Simulation summary

With MACE-MPA-0 (machine-learned potential), we obtain for the Mn-Pd compound MnPd₇ [Fm-3m] (remark: not the ground state; without LO-TO splitting) a top optical phonon of 210 cm⁻¹.

With PET-OMAD-S (machine-learned potential), we obtain for In₇P₆Sb [R3m] (shear strain of +1.5% between the [1-100] and [11-20] directions) (remark: without LO-TO splitting) a top optical phonon of 324 cm⁻¹.

With PET-OMat-S (machine-learned potential), we obtain for ZrWV2C4 [C2/m] (remark: without LO-TO splitting) a top optical phonon of 665 cm⁻¹.

Calculations on KVTe3 [C2221] with r²SCAN (remark: without LO-TO splitting) yield a top optical phonon of 299 cm⁻¹.

With rVV10, we obtain for GaOCl [P2₁/m] (remark: without LO-TO splitting) a top optical phonon of 646 cm⁻¹.

With GGA-PBEsol, we obtain for NaLiTeO4 [I-4] (+2.4% uniaxial strain along [110]) (remark: without LO-TO splitting) a top optical phonon of 768 cm⁻¹.

With r²SCAN, we obtain for the strontium gallium sulfide SrGa₂S₄ [Cccm] (remark: without LO-TO splitting) a top optical phonon of 406 cm⁻¹.

Calculations on the indium gallium phosphide InGa₆P₇ [Imm2] (biaxial ε_∥ = +0.8%, (001) plane) with GGA-PBEsol (remark: without LO-TO splitting) yield a top optical phonon of 376 cm⁻¹.

Calculations on InGa2N2As [Imm2] (-0.75% biaxial strain in the (001) plane) with r²SCAN (remark: without LO-TO splitting) yield a top optical phonon of 550 cm⁻¹.

With GGA-PBEsol, we obtain for In₂Ga₃P₂As₃ [Imm2] (biaxial ε_∥ = -1%, (001) plane) (remark: without LO-TO splitting) a top optical phonon of 347 cm⁻¹.

With r²SCAN, we obtain for Ti2BN [Cmcm] (remark: without LO-TO splitting) a top optical phonon of 808 cm⁻¹.

With GGA-PBEsol, we obtain for the iron gallium silicide FeGa₂Si [P6₃/mmc] (remark: without LO-TO splitting) a top optical phonon of 375 cm⁻¹.

With GGA-PBEsol, we obtain for BaSbO3 [R3] (on the lattice of BaBiO3) (remark: without LO-TO splitting) a top optical phonon of 605 cm⁻¹. In the lab, unstrained BaSbO3 (breathing-distorted cubic perovskite, Fm-3m) shows a highest zone-centre phonon of 672 cm⁻¹ (powder, Raman scattering).

With GGA-PBEsol, we obtain for Cd₂Zn₂Se₃Te [Cm] (remark: without LO-TO splitting) a top optical phonon of 212 cm⁻¹.

Calculations on Ti₃Br₂Cl₄ [P3m1] with SevenNet-0+D3(BJ) (machine-learned potential) (remark: without LO-TO splitting) yield a top optical phonon of 339 cm⁻¹.

With EAM (force field), we obtain for the Ta-Pt-Cu compound Ta₃Pt₃Cu₄ [P3m1] (remark: without LO-TO splitting) a top optical phonon of 244 cm⁻¹.

With PET-OMAD-S (machine-learned potential), we obtain for SnPbGe2 [Pmc21] (remark: without LO-TO splitting) a top optical phonon of 213 cm⁻¹.

With GGA-PBEsol, we obtain for the beryllium cadmium zinc sulfide Be₂CdZn₂S₅ [R3m] (remark: without LO-TO splitting) a top optical phonon of 625 cm⁻¹.

With HSE06, we obtain for As₂O₂Te [I4/mmm] (remark: without LO-TO splitting) a top optical phonon of 401 cm⁻¹.

With r2SCAN+U, we obtain for YFe(AsO₄)₂ [I-4m2] (remark: without LO-TO splitting) a top optical phonon of 930 cm⁻¹.

Calculations on the strontium magnesium zinc germanide SrMgZn₂Ge₂ [P-3m1] (biaxial ε_∥ = -1.6%, (0001) plane) with HSE06 (remark: without LO-TO splitting) yield a top optical phonon of 242 cm⁻¹.

With HSE06, we obtain for the palladium platinum arsenide PdPt₂As₂ [R-3m] (remark: without LO-TO splitting) a top optical phonon of 215 cm⁻¹.

Calculations on C₃₄H₂₈N₄ [C2/m] with HSE06+D3(BJ) (remark: without LO-TO splitting) yield a top optical phonon of 3251 cm⁻¹.

With r2SCAN+D3(BJ), we obtain for GaPSe₄ [P-42c] (at 1 GPa) (remark: without LO-TO splitting) a top optical phonon of 451 cm⁻¹.

With r2SCANh, we obtain for the strontium zirconium oxide SrZrO₃ [Pnma] (remark: without LO-TO splitting) a top optical phonon of 800 cm⁻¹.

Calculations on Cd₄S₂SeTe [P3m1] (-1% uniaxial deformation along [0001]) with r²SCAN (remark: without LO-TO splitting) yield a top optical phonon of 289 cm⁻¹.

With r²SCAN, we obtain for ScGe2TaO8 [I-4m2] (remark: without LO-TO splitting) a top optical phonon of 938 cm⁻¹.

Calculations on Cu₂CdGeS₂Se₂ [Fmm2] (-3.6% equibiaxial strain in (001), other strain components zero) with PET-OMAD-S (machine-learned potential) (remark: without LO-TO splitting) yield a top optical phonon of 376 cm⁻¹.

Calculations on the cadmium zinc sulfide CdZn₃S₄ [R3m] with r²SCAN (remark: without LO-TO splitting) yield a top optical phonon of 344 cm⁻¹.

With r²SCAN, we obtain for Sr₂Mg(BO₃)₂ [C2/m] (remark: without LO-TO splitting) a top optical phonon of 1272 cm⁻¹.

With MACE-MPA-0 (machine-learned potential), we obtain for the yttrium copper germanide YCuGe [P6₃mc] (using the YAuGe cell parameters) (remark: without LO-TO splitting) a top optical phonon of 170 cm⁻¹.

Calculations on Sc₅BSn₃ [P6₃/mcm] with SevenNet-0 (machine-learned potential) (remark: without LO-TO splitting) yield a top optical phonon of 401 cm⁻¹.